Sr2Cu3O5 (space group Immm, no. 71), (001)-plane biaxial strain: -1.5% | PBEsol+DMFT | electronic heat capacity coefficient γ: 54.21 mJ/(mol K²)
NiRu2Ir2 (space group C2/c, no. 15) | r2SCAN | energy above hull: 62 meV/atom | cohesive energy: 6.28 eV/atom | states at Fermi level: 1.05 per eV per atom | unenhanced Sommerfeld coefficient: 12.30 mJ/(mol K²) | density: 16.14 g/cm³ | formation energy with spin-orbit coupling: 0.011 eV/atom
SrSnP (space group P4/nmm, no. 129) | PBEsol + SOC | superconducting gap: 0.065 meV | London penetration depth: 59 nm | coherence length: 1800 nm | Sommerfeld coefficient with phonon enhancement: 2.8 mJ/(K² mol of formula units) | states of both spins at Fermi level: 0.27 per eV per atom | plasma energy: 4.1 eV [lab value: Sommerfeld coefficient = 2.769 mJ/(mol K²) (by heat capacity, on a single crystal)]
Ta6RhPt (space group Pm-3, no. 200) | r2SCAN | energy above hull: 0.0 meV/atom | cohesive energy: 7.77 eV/atom | states at Fermi level: 0.73 per eV per atom | unenhanced Sommerfeld coefficient: 13.76 mJ/(mol K²) | density: 16.82 g/cm³ | formation energy with spin-orbit coupling: -0.426 eV/atom
ZrTa2N (space group I4/mmm, no. 139) | r²SCAN, harmonic | ratio of the lowest phonon gap's upper edge to its lower (1 if there is no gap) by r2SCAN: 1.86 | zero-point energy by r2SCAN: 45.5 meV per atom | vibrational entropy at 298 K by r2SCAN: 110.8 J/(mol K)
Y5NiSe4 (space group I4/m, no. 87) | r2SCAN | energy above hull: 33 meV/atom | cohesive energy: 5.25 eV/atom | states at Fermi level: 0.52 per eV per atom | unenhanced Sommerfeld coefficient: 12.2 mJ/(mol K²) | density: 5.68 g/cm³
WTiO4 (space group P21212, no. 18) | PBEsol+DMFT | electronic heat capacity coefficient γ: 4.938 mJ/(mol K²)
Ir8Pd (space group I4/mmm, no. 139) | PBEsol+DMFT | electronic heat capacity coefficient γ: 22.437 mJ/(mol K²)
PtHg2 (space group P4/mmm, no. 123) | r2SCAN | energy above hull: 19 meV/atom | cohesive energy: 2.31 eV/atom | states at Fermi level: 0.30 per eV per atom | unenhanced Sommerfeld coefficient: 2.13 mJ/(mol K²) | density: 14.77 g/cm³ | formation energy with spin-orbit coupling: -0.122 eV/atom [lab value: density = 15.6 g/cm³ (PtHg2 type, tetragonal, calculated from lattice parameters), formation enthalpy = -5.5 kcal/mol]
CaMg(PO4)F (space group C2/c) | r2SCAN | vibrational entropy (50 K): 8.0 J/(mol K) | vibrational entropy (100 K): 32.0 J/(mol K) | vibrational entropy (200 K): 87.2 J/(mol K) | vibrational entropy (298 K): 136.0 J/(mol K) | vibrational entropy (600 K): 248.0 J/(mol K) | vibrational entropy (1000 K): 341.6 J/(mol K)
Z-phase TaCrN (space group P4/nmm), -0.75% biaxial strain in the (001) plane | PBEsol+DMFT | electronic heat capacity coefficient γ: 2.517 mJ/(mol K²)
Cu15AuZn4 (space group P4/mmm, no. 123) | r2SCAN | energy above hull: 5 meV/atom | cohesive energy: 3.45 eV/atom | states at Fermi level: 0.26 per eV per atom | unenhanced Sommerfeld coefficient: 12.4 mJ/(mol K²) | density: 9.65 g/cm³ | formation energy with spin-orbit coupling: -0.067 eV/atom
YB4 (space group P4/mbm) | PET-MAD, by thermodynamic integration | melting point by a universal potential: 2741 K | heat of fusion by a universal potential: 263.5 kJ/mol | change of volume on melting by a universal potential: 14.0 % [lab value: melting point = 2800 °C (congruent)]
MnP-type nickel monosilicide (NiSi) (space group Pnma, no. 62) | r2SCAN | isochoric heat capacity (50 K): 4.8 J/(mol K) | isochoric heat capacity (100 K): 19.2 J/(mol K) | isochoric heat capacity (200 K): 36.8 J/(mol K) | isochoric heat capacity (298 K): 43.2 J/(mol K) | isochoric heat capacity (600 K): 48.0 J/(mol K) | isochoric heat capacity (1000 K): 49.2 J/(mol K) [lab value: heat capacity = 10.9 cal/(mol K) (293 K)]
WC-type molybdenum monophosphide (MoP), sheared by +2.4% between the [11-20] and [0001] axes | PBEsol+DMFT | electronic heat capacity coefficient γ: 2.002 mJ/(mol K²) [lab value: MoP (P-6m2): Sommerfeld coefficient = 2.38 mJ/(mol K²) (from the heat capacity, on a single crystal)]
Mg3ZrRh3 (space group Cmmm, no. 65) | r2SCAN | energy above hull: 100 meV/atom | cohesive energy: 4.45 eV/atom | states at Fermi level: 0.33 per eV per atom | unenhanced Sommerfeld coefficient: 5.46 mJ/(mol K²) | density: 6.38 g/cm³